Calculated properties

Task: estimate the LDA result for V2Ti6CN3 [Cm].
Answer: density of states N(E) averaged over approximately EF ± 0.4 eV 0.647 states/eV per atom

Q: What does LDA give for a Cd atom occupying a vanadium lattice site in C15 Laves phase V2Ta (substituted fraction x = 1/16)?
A: The density of states N(E) averaged over approximately EF ± 0.4 eV is 0.969 states/eV per atom.

Task: estimate the r2SCAN+D3(BJ)+SOC result for AgCuTi4Zr2N2 [I4/mmm].
Answer: density of states N(E) averaged over approximately EF ± 0.4 eV 0.711 states/eV per atom

Q: What does AM05 give for BaSrCd4 [F-43m]?
A: The density of states N(E) averaged over approximately EF ± 0.4 eV is 0.698 states/eV per atom.

Q: What does r2SCAN-L give for Ni2AlB2 [Cmmm]?
A: The density of states N(E) averaged over approximately EF ± 0.4 eV is 0.255 states/eV per atom.

Q: What does OFR2 give for FeSr2BaO5 [Immm]?
A: The density of states N(E) averaged over approximately EF ± 0.4 eV is 0.287 states/eV per atom and the spin polarisation of the electronic states near the Fermi level is -68.69 %.

Q: What does HSE12+SOC give for Al2ZrSr2BaO9 [P-3m1] (biaxial ε∥ = +0.5%, (0001) plane)?
A: The density of states N(E) averaged over approximately EF ± 0.4 eV is 0.352 states/eV per atom, the E_strain is 0.573 meV per atom and the average in-plane stress (σxx + σyy)/2 (tensile > 0) is 1.543 GPa.

Task: estimate the r²SCAN result for AuB2 [P6/mmm].
Answer: density of states N(E) averaged over approximately EF ± 0.4 eV 0.303 states/eV per atom

Q: What does LAK give for an Ag atom occupying a Mg lattice site (6-fold site) in RhMg4Ca [Pmma] (substituted fraction x = 1/16)?
A: The density of states N(E) averaged over approximately EF ± 0.4 eV is 0.470 states/eV per atom.

In the lab, AlNi3 (Pm-3m) shows an ordered moment of 0.075 μB (cubic Cu3Au type (L1_2), for Ni, magnetisation).
Task: estimate the GGA-PBEsol result for γ′-AlNi3.
Answer: density of states N(E) averaged over approximately EF ± 0.4 eV 0.955 states/eV per atom, spin polarisation of the electronic states near the Fermi level -24.41 % and largest local magnetic moment (spin contribution) 0.252 μ_B

Task: estimate the AM05 result for a neutral Si-site vacancy in Rh2SrSiGe [I4mm] (periodic cell with 25 atoms).
Answer: density of states N(E) averaged over approximately EF ± 0.4 eV 0.405 states/eV per atom

Task: estimate the HSE06+D3(BJ) result for a Bi atom occupying a Te lattice site in NbZrSe2Te2 [P2/m] (substituted fraction x = 1/8) (remark: doubtful: the cells may differ in a second way, such as a distortion that only some of them made, so their differences needn't come from the stated change).
Answer: density of states N(E) averaged over approximately EF ± 0.4 eV 0.373 states/eV per atom

Q: What does LDA (VWN) give for ZnPt3 [Fmmm]?
A: The density of states N(E) averaged over approximately EF ± 0.4 eV is 0.984 states/eV per atom.

Q: What does r2SCAN+rVV10 give for a Fe atom occupying a Nb lattice site (site 2 of 2) in IrNb [Pmma] (substituted fraction x = 1/12)?
A: The density of states N(E) averaged over approximately EF ± 0.4 eV is 0.762 states/eV per atom, the spin polarisation of the electronic states near the Fermi level is -3.16 % and the largest local magnetic moment (spin contribution) is 2.803 μ_B.

Task: estimate the HSE06 result for a Re atom occupying a Ni lattice site in B2 AlNi [Pm-3m] (substituted fraction x = 1/16).
Answer: density of states N(E) averaged over approximately EF ± 0.4 eV 0.327 states/eV per atom

Q: What does AM05 give for Ta2MnRu3 [P4/mmm]?
A: The density of states N(E) averaged over approximately EF ± 0.4 eV is 0.643 states/eV per atom, the spin polarisation of the electronic states near the Fermi level is 14.69 % and the largest local magnetic moment (spin contribution) is 3.549 μ_B.

Task: estimate the TM result for Fe6RuIr [P-3m1] (2 + 2 superlattice).
Answer: density of states N(E) averaged over approximately EF ± 0.4 eV 1.233 states/eV per atom

Task: estimate the r2SCAN+D3(BJ) result for WNb2TaS2O6 [Cm].
Answer: density of states N(E) averaged over approximately EF ± 0.4 eV 0.303 states/eV per atom and formation energy referenced to the Imm2 phases of TaNb2WS8 and TaNb2WO8 8.635 meV per atom

Task: estimate the r²SCAN result for V5ZrN6 [P-3m1] (constrained to the ZrTi5N6 lattice).
Answer: density of states N(E) averaged over approximately EF ± 0.4 eV 0.878 states/eV per atom

Q: What does BEEF-vdW give for cubic FeBaO3 [Pm-3m]?
A: The density of states N(E) averaged over approximately EF ± 0.4 eV is 0.273 states/eV per atom, the spin polarisation of the electronic states near the Fermi level is -26.67 % and the largest local magnetic moment (spin contribution) is 2.903 μ_B.

Q: What does LDA give for ordered GeAs0.25P0.75 [I4mm]?
A: The density of states N(E) averaged over approximately EF ± 0.4 eV is 0.233 states/eV per atom and the formation energy referenced to the I4mm phases of GeP and GeAs is 10.2 meV per atom.

Task: estimate the SOGGA result for PtNi3V6 [Amm2].
Answer: density of states N(E) averaged over approximately EF ± 0.4 eV 0.943 states/eV per atom

Q: What does r2SCAN+D3(BJ) give for ZrTe2Se [P21/m]?
A: The density of states N(E) averaged over approximately EF ± 0.4 eV is 0.200 states/eV per atom and the highest phonon frequency at q = 0 for the cell used in the calculation is 241.1 cm^-1.

Task: estimate the HISS result for Al3Co3NbTa [P4mm].
Answer: density of states N(E) averaged over approximately EF ± 0.4 eV 0.353 states/eV per atom, spin polarisation of the electronic states near the Fermi level 11.49 % and largest local magnetic moment (spin contribution) 2.185 μ_B

Q: What does r²SCAN give for a Co atom occupying a Ni lattice site (site 1 of 3) in Ni7Ge [P-6m2] (2.38% Co doping)?
A: The density of states N(E) averaged over approximately EF ± 0.4 eV is 1.080 states/eV per atom, the spin polarisation of the electronic states near the Fermi level is -62.68 %, the total spin moment ms of the cell is 24.37 μ_B and the largest local magnetic moment (spin contribution) is 2.128 μ_B.

Q: What does r²SCAN give for Cu3Ag3Sn2 [P21/m] (2 + 2 superlattice)?
A: The density of states N(E) averaged over approximately EF ± 0.4 eV is 0.266 states/eV per atom.

Q: What does rVV10+SOC give for CoNiS2 [P-4m2] (+1.5% strain applied along the [100] axis)?
A: The density of states N(E) averaged over approximately EF ± 0.4 eV is 1.039 states/eV per atom, the largest local magnetic moment (spin contribution) is 1.238 μ_B and the maximum magnitude of the site-projected orbital moment is 0.044 μ_B.

Task: estimate the HSEsol result for Au substituting for Mg (14-fold site) in BaMg6Al2 [P4/mmm] (4.17% Au).
Answer: density of states N(E) averaged over approximately EF ± 0.4 eV 0.354 states/eV per atom

Task: estimate the GGA-PBEsol result for PbSnGe2 [P3m1].
Answer: density of states N(E) averaged over approximately EF ± 0.4 eV 0.134 states/eV per atom, modulus of rigidity (Hill average) 23.64 GPa, polycrystalline Young's modulus (Hill) 60.65 GPa, C11 82.16 GPa, C12 31.68 GPa and C13 25.85 GPa

Task: estimate the HSE06 result for Ni7PtCoFe3 [Pmm2].
Answer: density of states N(E) averaged over approximately EF ± 0.4 eV 0.185 states/eV per atom, spin polarisation of the electronic states near the Fermi level 0.29 % and largest local magnetic moment (spin contribution) 3.530 μ_B

Task: estimate the LDA result for Sn4Ir3CoMg4 [I-42m].
Answer: density of states N(E) averaged over approximately EF ± 0.4 eV 0.472 states/eV per atom

Task: estimate the r2SCAN+rVV10 result for As2WTe3 [P-3m1] (constrained to the As2SbTe3 lattice).
Answer: density of states N(E) averaged over approximately EF ± 0.4 eV 0.621 states/eV per atom